DFT results

Ca4Ag3F12 (Im-3)
functional: r2SCAN
remark: without LO-TO splitting
highest zone-center phonon frequency: 402 cm-1

herderite (CaBe(PO₄)F)
functional: r2SCAN
remark: without LO-TO splitting
highest zone-center phonon frequency: 1152 cm-1

orthorhombic Al₄Sb₃Se (Pmm2, #25), in the Sc₄Sb₃Se lattice
functional: HSE06
remark: without LO-TO splitting
highest zone-center phonon frequency: 250 cm-1

anatase (titanium dioxide), [001] axis strained uniaxially by +0.8%
functional: Buckingham (force field)
remark: without LO-TO splitting
highest zone-center phonon frequency: 827 cm-1
measured: unstrained TiO2 (anatase, I41/amd): highest zone-centre phonon = 639 cm⁻¹ (powder, Raman)

IrPTe (Pca21)
functional: PET-OMAD-S (machine-learned potential)
remark: without LO-TO splitting
highest zone-center phonon frequency: 389 cm-1

trigonal Sb₅AlN₃P₃ (P3m1, #156)
functional: HSE06
remark: without LO-TO splitting
highest zone-center phonon frequency: 670 cm-1

orthorhombic Hf₂W₂N₃ (Imm2, #44)
functional: MACE-MPA-0 (machine-learned potential)
remark: without LO-TO splitting
highest zone-center phonon frequency: 501 cm-1

cubic lithium oxide (Li₂O) (Fm3̄m, #225), [001] axis strained uniaxially by +1.5%
functional: PBEsol+D3(BJ)
remark: without LO-TO splitting
highest zone-center phonon frequency: 581 cm-1
measured: unstrained Li2O (antifluorite, Fm-3m): highest zone-centre phonon = 520 cm⁻¹ (powder, Raman spectroscopy)

orthorhombic VGa (Cmcm, #63), -0.75% biaxial strain parallel to (001)
functional: HSE06
remark: without LO-TO splitting
highest zone-center phonon frequency: 335 cm-1

Hf2Ir (I4/mmm)
functional: r2SCAN
remark: without LO-TO splitting
highest zone-center phonon frequency: 181 cm-1

cubic PdGaSn (F4̄3m, #216)
functional: HSE03
remark: without LO-TO splitting
highest zone-center phonon frequency: 161 cm-1

triclinic tungsten trioxide (P1̄, #2)
functional: r2SCAN
remark: without LO-TO splitting
highest zone-center phonon frequency: 1075 cm-1

monoclinic CsMnHP₃O₁₀ (C2, #5)
functional: r2SCAN+U
remark: has imaginary modes; without LO-TO splitting
highest zone-center phonon frequency: 1345 cm-1

hexagonal lithium peroxide (P6₃/mmc, #194)
functional: LDA
remark: without LO-TO splitting
highest zone-center phonon frequency: 848 cm-1
measured: highest zone-centre phonon = 788 cm⁻¹ (powder, Raman)

rhombohedral BaPdCuGa (R3m, #160)
functional: HSE06
remark: without LO-TO splitting
highest zone-center phonon frequency: 193 cm-1

KLaSi2O6 (Fm-3m)
functional: PBEsol
remark: without LO-TO splitting
highest zone-center phonon frequency: 812 cm-1

monoclinic SrAgF₅ (C2/c, #15)
functional: r2SCAN
remark: without LO-TO splitting
highest zone-center phonon frequency: 523 cm-1

trigonal CaInSnH (P3m1, #156)
functional: r2SCAN
remark: without LO-TO splitting
highest zone-center phonon frequency: 1216 cm-1

rhombohedral ordered Cd₀.₂₅Hg₀.₇₅Te (R3m, #160)
functional: r2SCAN
remark: without LO-TO splitting
highest zone-center phonon frequency: 146 cm-1

orthorhombic HfSnGe₂O₈ (Pmmm, #47)
functional: PET-MAD-S 1.6 (machine-learned potential)
remark: without LO-TO splitting
highest zone-center phonon frequency: 830 cm-1

trigonal ZrGeC₂ (P3m1, #156)
functional: PBEsol
remark: without LO-TO splitting
highest zone-center phonon frequency: 667 cm-1

cubic YCu₄In (F4̄3m, #216)
functional: PBEsol
remark: without LO-TO splitting
highest zone-center phonon frequency: 270 cm-1

hexagonal Ti₄Al₃ (P6/mmm, #191), +1.5% [11̄00]/[0001] shear strain
functional: r2SCAN
remark: without LO-TO splitting
highest zone-center phonon frequency: 502 cm-1

cubic TiCu₃ (Fm3̄m, #225)
functional: PET-OMAD-S (machine-learned potential)
remark: without LO-TO splitting
highest zone-center phonon frequency: 270 cm-1

rhombohedral In₄Al₃As₂P₅ (R3m, #160)
functional: r2SCAN
remark: without LO-TO splitting
highest zone-center phonon frequency: 451 cm-1

tetragonal BaNi₂Sn₂O₇ (I4/mmm, #139)
functional: rigid-ion Morse (force field)
remark: not the ground state; without LO-TO splitting
highest zone-center phonon frequency: 720 cm-1

hexagonal KBeP (P6̄m2, #187)
functional: PBEsol
remark: without LO-TO splitting
highest zone-center phonon frequency: 617 cm-1

monoclinic SrMg₃SnN₄ (Cm, #8)
functional: r2SCAN
remark: without LO-TO splitting
highest zone-center phonon frequency: 714 cm-1

trigonal Ba₃MgSi₂O₈ (P3̄, #147)
functional: r2SCAN
remark: without LO-TO splitting
highest zone-center phonon frequency: 985 cm-1

B8 aluminum arsenide
functional: LDA
remark: without LO-TO splitting
highest zone-center phonon frequency: 397 cm-1
measured: AlAs (zinc blende, F-43m): highest zone-centre phonon = 363 cm⁻¹ (Raman)

tetragonal Sr₂CuGe₂O₇ (P4̄2₁m, #113)
functional: r2SCAN
remark: without LO-TO splitting
highest zone-center phonon frequency: 837 cm-1

Nb2PbC (P63/mmc)
functional: vdW-DF2
remark: without LO-TO splitting
highest zone-center phonon frequency: 561 cm-1